* HfCu (space group P4/nmm, tetragonal): DFT (r2SCAN) C11 195 GPa, C12 92.1 GPa, C13 114 GPa, C33 195 GPa, C44 68.1 GPa, C66 76.1 GPa
* NiTa2Te2O10 (space group P-1, triclinic), for T = 300 K: r2SCAN+U κ_ph 4.5 W/(m·K), k_L (no isotope scattering) 4.5 W/(m·K), lattice thermal conductivity including grain-boundary scattering (100 nm grains) 3.2 W/(m·K), phonon thermal diffusivity D_ph 1.8 mm²/s, constant-volume heat capacity 2.51 MJ/(m³ K), heat-capacity-weighted phonon–phonon linewidth in per cent of frequency 2.0
* a-Al0.63Hf0.37O1.69: r2SCAN+rVV10 (remark: a learned potential made the glass) density 6.010 g/cc, Young's modulus E 161.721 GPa, average cation coordination 5.294, average bond length 1.944 angstrom, ΔE_f -3.424 eV per atom
* Mg3VCo4 (space group R-3m, rhombohedral): DFT (r2SCAN) average volume per atom 12.6 Å³ per atom
* Dy3CuSiSe7 (space group P63, hexagonal): DFT (r2SCAN) average volume per atom 22.9 Å³ per atom
* TiSnTe (space group P4/nmm, tetragonal): DFT (r2SCAN) E_form -0.44 eV per atom
* c-indium(III) oxide, (111) in-plane biaxial strain of +3%, no out-of-plane cell relaxation: hybrid DFT (HSE06) theoretical energy band gap 2.23 eV; vs experimental value: unstrained In2O3 (Ia-3): optical gap 3.7 eV (roughly, the onset of strong absorption, above a weak onset, at an unstated temperature)
* MgFeC2 (space group Amm2): DFT-PBEsol E_form 0.21 eV per atom
* LuBi(BO3)2 (space group R-3, rhombohedral), Sn atom occupying a Bi lattice site (Sn(Bi)), at the allowed chemical potentials that minimize its formation energy: r2SCAN with HSE06 band edges defect formation energy ΔH_D,q (q = +1, E_F = E_V) -1.24 eV, defect formation energy ΔH_D,q (q = 0, E_F = E_V) 1.95 eV, defect formation energy ΔH_D,q (q = -1, E_F = E_V) 4.40 eV
* tetragonal Mn2Au(001) deposited on cubic antiperovskite Ca3PN(100): r2SCAN+rVV10 (remark: this method failed a lab check: work of separation) work of separation 1.63 J m-2
* Tl2HgBr4 (space group C2/m, monoclinic): r2SCAN+rVV10 shifted to the HSE06 gap RI (long-wavelength limit) 2.25, optical dielectric constant 5.05, n(589 nm) 2.39, birefringence in the long-wavelength limit 0.172, 589 nm birefringence 0.209, Abbe number V_d 10
* Y3In3TiS8 (space group R-3m, rhombohedral), electrons: r2SCAN with spin–orbit coupling (remark: The undoped crystal's own electrons and holes change the coefficient by 10 μV/K or more up to 10²⁰ per cm³ at 300 K, up to 10²⁰ at 600 K and up to 10²¹ at 900 K, and the second set's often at heavier doping and lower temperature too. Those values, of which some even have their sign reversed, hang on the gap, and on giving electrons and holes the same relaxation time. r2SCAN usually makes a gap too narrow. HSE06 gives these bands a gap of 0.30 eV) Seebeck coefficient at 300 K and a carrier concentration of 1e+18 cm⁻³ 58 μV K⁻¹, Seebeck coefficient at 300 K and a carrier concentration of 1e+19 cm⁻³ 0 μV K⁻¹, Seebeck coefficient at 300 K and a carrier concentration of 1e+20 cm⁻³ -117 μV K⁻¹, Seebeck coefficient at 300 K and a carrier concentration of 1e+21 cm⁻³ -66 μV K⁻¹
* BaNb2Xe5F22 (space group Fmmm, orthorhombic): DFT (r2SCAN) Ba 5p orbital occupancy per atom 6.0, barycentre of the filled part of the Ba 5p band referenced to the valence band edge E_v -9.42 eV, Nb 4d orbital occupancy per atom 2.2, barycentre of the filled part of the Nb 4d band referenced to the valence band edge E_v -4.26 eV, Xe 5p orbital occupancy per atom 4.6, barycentre of the filled part of the Xe 5p band referenced to the valence band edge E_v -2.28 eV
* CsCuO (space group Cmcm): r2SCAN with spin–orbit coupling (remark: The undoped crystal's own electrons and holes change the coefficient by 10 μV/K or more up to 10¹⁸ per cm³ at 900 K, and the second set's often at heavier doping and lower temperature too. Those values hang on the gap, and on giving electrons and holes the same relaxation time. r2SCAN usually makes a gap too narrow. HSE06 gives these bands a gap of 2.20 eV) Seebeck tensor component S_aa at 600 K without doping -842 μV K⁻¹, Seebeck tensor component S_aa at 900 K without doping -693 μV K⁻¹, S_b (undoped, 600 K) -1067 μV K⁻¹, S_b (undoped, 900 K) -799 μV K⁻¹, Seebeck tensor component S_cc at 600 K without doping 158 μV K⁻¹, Seebeck tensor component S_cc at 900 K without doping 125 μV K⁻¹
* Ba3HfTiMnO9 (space group P3m1, trigonal): DD-r2SCANH net spin moment 0.20 μB per atom
* ZnRh2Se4 (space group Fd-3m, cubic): DFT (r2SCAN) formation energy relative to the convex hull 5 meV per atom, energy of cohesion 3.81 eV per atom, density 6.83 g/cc
* CeMoO4Cl (space group Pc): SCAN theoretical smallest direct gap 0.45 eV
* kesterite CZTSe: r2SCAN with spin–orbit coupling (remark: The undoped crystal's own electrons and holes change the coefficient by 10 μV/K or more up to 10¹⁹ per cm³ at 300 K, up to 10²⁰ at 600 K and up to 10²⁰ at 900 K, and the second set's often at heavier doping and lower temperature too. Those values, of which some even have their sign reversed, hang on the gap, and on giving electrons and holes the same relaxation time. r2SCAN usually makes a gap too narrow. HSE06 gives these bands a gap of 0.75 eV) Seebeck tensor component S_aa at 300 K without doping -96 μV K⁻¹, Seebeck tensor component S_aa at 600 K without doping -83 μV K⁻¹, Seebeck tensor component S_aa at 900 K without doping -88 μV K⁻¹, Seebeck tensor component S_cc at 300 K without doping -90 μV K⁻¹, Seebeck tensor component S_cc at 600 K without doping -68 μV K⁻¹, Seebeck tensor component S_cc at 900 K without doping -42 μV K⁻¹
* InBrF2 (space group Imma, orthorhombic): r2SCAN+rVV10 average volume per atom 17.9 Å³ per atom
* pyrite-type SiN2, P atom occupying a Si lattice site (P(Si)): r2SCAN, against HSE06's band edges donor transition level below the conduction band minimum 1.81 eV, acceptor level above the VBM 4.92 eV, ionisation energy of the defect's deepest level with respect to the closer band edge 1.81 eV
* cubic MgPd(100) on tetragonal BaMoO4(001): r2SCAN+rVV10 with HSE06 band edges (remark: this method failed a lab check: a barrier's change between two metals on one substrate) φ_Bn 0.45 eV, φ_Bp 5.08 eV
* Zn4Pb3SiAs8 (space group C2, monoclinic): DFT (r2SCAN) DOS within ~0.4 eV of E_F 0.132 states/eV per atom
* Mg3ZnO4 (space group Cm, monoclinic), Mg self-interstitial (Mg(i)), at the allowed chemical potentials that minimize its formation energy: r2SCAN with HSE06 band edges (remark: further charges may be stable) defect formation energy ΔH_D,q (q = +2, E_F = E_V) -2.00 eV
* R-3m RbTmO2(10-14) on Pnma CsPbBr3(010): r2SCAN+rVV10 work of separation 0.645 J m-2, shortest nearest-neighbour distance across the interface 2.24 angstrom, potential step due to the interface dipole -1.84 eV
* La2NCl (space group R-3m, rhombohedral): DFT (r2SCAN) modulus of rigidity 39 GPa, elastic modulus 99 GPa
* bcc Ta(100) on tetragonal TeO2(101): r2SCAN+rVV10 with HSE06 band edges (remark: this method failed a lab check: a barrier's change between two metals on one substrate) φ_Bn 1.74 eV, φ_Bp 2.38 eV
* Zr3HfCN3 (space group P4mm, tetragonal): DFT-PBEsol (remark: without LO-TO splitting) ω_max(Γ) 570 cm-1
* Y3RhGa3 (space group C2/m, monoclinic): DFT (r2SCAN) unscreened Drude plasma frequency ħω_p 2.33 eV, minimum unscreened ħω_p over polarizations 1.52 eV, lowest plasmon energy 13.80 eV, −ε′/ε″ (633 nm) 0.04, fraction of incident sunlight absorbed by an opaque specimen 47 %, daylight transmittance of a 10 nm film 32 %
* mohite (dicopper tin trisulfide), Sb atom occupying a Sn lattice site (Sb(Sn)), at the allowed chemical potentials that minimize its formation energy: r2SCAN with HSE06 band edges (remark: further charges may be stable) formation energy with the Fermi level at midgap 1.16 eV
* LaAuZnP2 (space group P3m1): DFT (r2SCAN) average volume per atom 20.8 Å³ per atom
* MgAlIO6 (space group P-31c, trigonal): DFT (r2SCAN) Al 3p orbital occupancy per atom 0.7, barycentre of the filled part of the Al 3p band referenced to the valence band edge E_v -3.98 eV, I 5p orbital occupancy per atom 1.4, barycentre of the filled part of the I 5p band referenced to the valence band edge E_v -6.12 eV, O 2p orbital occupancy per atom 5.1, barycentre of the filled part of the O 2p band referenced to the valence band edge E_v -2.42 eV
* La6IrO12 (space group R-3, rhombohedral), under uniaxial strain of +0.8% in the [0001] direction: hybrid DFT (HSE06) lowest ω_opt(Γ) (< 0 if imaginary) 83.54 cm-1